First-principles data

Task: estimate the DFT (r2SCAN) result for CdZnIn4O8 (R3m) ((0001)-plane biaxial strain: +1.6%).
Answer: theoretical minimum direct band gap 0.910 eV

Task: estimate the hybrid DFT (HSE06) result for a neutral F interstitial in MnIn2SnO6 (R-3) (30-atom cell) (remark: not the ground state).
Answer: density of states N(E) averaged over approximately EF ± 0.4 eV 0.001 states/eV per atom, cell spin magnetic moment 14 μB and largest atomic spin magnetic moment 4.418 μB

Task: estimate the r2SCAN+U result for BaNi2Sn2O7 (I4/mmm) (at 300 K).
Answer: wavenumber below which vibrational modes carry 50% of the heat current 89 cm⁻¹ and wavenumber below which vibrational modes carry 90% of the heat current 249 cm⁻¹

Task: estimate the r2SCAN + spin-orbit coupling result for PbGaBrCl4 (C2/m).
Answer: valence-band spin splitting 0.00 meV, k-linear spin-splitting coefficient of the valence band 0.00 eV Å, spin-orbit-induced spin splitting in the conduction band 0.00 meV and CB spin-splitting coefficient α 0.00 eV Å

Task: estimate the DFT (r2SCAN) result for Y8As3PS4 (R-3m).
Answer: interband contribution to ε2 at 0.5 eV 5.6, interband contribution to ε2 at 0.75 eV 2.6, interband contribution to ε2 at 1 eV 1.3, interband contribution to ε2 at 1.25 eV 0.70, interband contribution to ε2 at 1.5 eV 0.47 and interband contribution to ε2 at 2 eV 0.69

Q: What does DFT (r2SCAN) give for ReSi2 (P6_222) (nonmagnetic calculation)?
A: The crystal density is 10.25 g/cc, the atomisation energy per atom is 5.68 eV per atom and the electronic density of states at the Fermi level N(EF) is 0.292 per eV per atom.
In experiments on ReSi2 (phase not stated), the density is 10.694 g/cm³ (X-ray).

Q: What does hybrid DFT (HSE06) give for Sc2CS (P63/mmc)?
A: The theoretical minimum direct band gap is 1.30 eV.

Q: What does r2SCAN+D3(BJ) give for LaAgAs (P63/mmc)?
A: The volume is 23.4 Å³/atom.

Task: estimate the DFT (PBEsol) result for the (101) surface plane of Mg5Ag4Zn (P4/mmm) (9.8 Å thick film).
Answer: density of states N(E) averaged over approximately EF ± 0.2 eV 0.410 states/eV per atom

Task: estimate the hybrid DFT (HSE06) result for Sc2O3 (R-3c).
Answer: ε∞ 4.04, RI 2.01, optical birefringence 0.061, normal-incidence reflectance below the band gap 0.113 and αel 7.02 Å³ per formula unit
As measured, Sc2O3 (Ia-3) has an electronic permittivity of 4 (square of refractive index) and a refractive index of 1.9943 (single crystal, at 589.3 nm, small-prism refractometry).

Task: estimate the DFT (r2SCAN) result for Os4Al13 (C2/m).
Answer: D(EF) with spin-orbit interaction 0.26 per eV per atom and E_coh with spin-orbit coupling 5.07 eV per atom

Task: estimate the DFT (r2SCAN) result for MgGa2GeN4 (Pmn2_1).
Answer: Debye-averaged speed of sound 4.89 km/s, highest acoustic velocity v_max over all propagation directions 8.09 km/s, minimum acoustic velocity v_min over all propagation directions 4.07 km/s, polycrystalline acoustic impedance 40.7 MRayl and Cahill–Watson–Pohl κL,min at room temperature 1.38 W m⁻¹ K⁻¹